## BaAl₂S₄ (barium thioaluminate) in Cccm, orthorhombic
PET-MAD-S 1.6+D3(BJ) (machine-learned potential) results
formation energy: -1.81 eV per atom

## GeNiP₃ in Cc, monoclinic
DFT-r2SCAN results
formation energy: -0.22 eV per atom

## BaLaFeO4 in I4mm
r²SCAN+U results
formation energy: -2.85 eV per atom

## Sn2TiSe6 in C2/m
DFT (LDA) results
remark: doubtful: it includes the strain energy of another functional's geometry
formation energy: -0.50 eV per atom

## GeMoPd in P6̄2m, hexagonal
DFT-r2SCAN results
formation energy: -0.09 eV per atom

## CCuO₅Sr₂ in I4̄2m, tetragonal
r²SCAN+U results
formation energy: -2.28 eV per atom

## FeO₁₂Pu₃Rb₂ in C2/m, monoclinic
DFT-r2SCAN results
formation energy: -2.36 eV per atom

## AuSiTa₂ in P4/mmm, tetragonal
DFT (LDA) results
formation energy: -0.22 eV per atom

## Pb₂SSnTe₂ in P3m1, trigonal
MS1 results
remark: doubtful: it includes the strain energy of another functional's geometry
formation energy: -0.34 eV per atom

## iridarsenite (IrAs2) in P21/c
rVV10 results
formation energy: -0.40 eV per atom

## Co₅Zr in F4̄3m, cubic
DFT-PBEsol results
formation energy: -0.15 eV per atom

## K₈Se₄Te₂Zn in I4̄, tetragonal
HSE06+D3 results
formation energy: -1.12 eV per atom

## ZrNbCSi in P-3m1
DFT-r2SCAN results
formation energy: -0.74 eV per atom

## Am6TeO12 in R-3
DFT-r2SCAN results
formation energy: -2.90 eV per atom

## ordered Hf₂In₀.₅Ga₀.₅C in P6̄m2, hexagonal
r²SCAN-L results
formation energy: -0.81 eV per atom

## Pd₅Zn in C2/m, monoclinic
PET-OMat-S (machine-learned potential) results
formation energy: -0.24 eV per atom

## CdPt₅Sb in P4/mmm, tetragonal
DFT-HSE06 results
formation energy: -0.42 eV per atom

## AsKRa in Pnma, orthorhombic
r²SCAN+rVV10 results
formation energy: -0.89 eV per atom

## monoclinic gallium(III) selenide
r²SCAN+rVV10 results
formation energy: -0.69 eV per atom
measured: Ga2Se3 (cubic, F-43m): formation enthalpy = -408.8 kJ/mol (298 K)

## BeMnTe₂ in I4̄2d, tetragonal
MACE-MPA-0 (machine-learned potential) results
remark: not the ground state
formation energy: -0.22 eV per atom

## Al₆As₄GaN₃ in C2/m, monoclinic
DFT-PBEsol results
formation energy: -0.44 eV per atom

## Na₄ZnP₆O₁₈·6H₂O in P1̄, triclinic
DFT-r2SCAN results
formation energy: -1.85 eV per atom

## Sb₂O₅ (antimony pentoxide) in P2₁, monoclinic
DFT-HSE06 results
formation energy: -1.24 eV per atom
measured: Sb2O5 (C2/c): formation enthalpy = -971.9 kJ/mol (298 K, Barin thermochemical tables)

## GaNiTb in Pnma, orthorhombic
DFT-r2SCAN results
formation energy: -0.67 eV per atom

## F₆FrMnZn in Imma, orthorhombic
r²SCAN+U results
formation energy: -2.84 eV per atom

## Mo₅PdRh₄ in P4/mmm, tetragonal
DFT-r2SCAN results
formation energy: -0.14 eV per atom

## Ni2PdCuIn8 in P422
DFT-r2SCAN results
formation energy: -0.19 eV per atom

## Bi2Te in P-3m1
HSE06+D3 results
formation energy: -0.15 eV per atom

## Cu₉La₃Pd₂ in Immm, orthorhombic
DFT-r2SCAN results
formation energy: -0.26 eV per atom

## Ag₆Ga₅In in C2/m, monoclinic
DFT-r2SCAN results
formation energy: 0.05 eV per atom

## AuNRuSr₂ in P4/mmm, tetragonal
DFT-r2SCAN results
formation energy: -0.62 eV per atom

## Ge₃Se₂Sn₃Te₄ in Cm, monoclinic
PET-OMat-S (machine-learned potential) results
formation energy: -0.23 eV per atom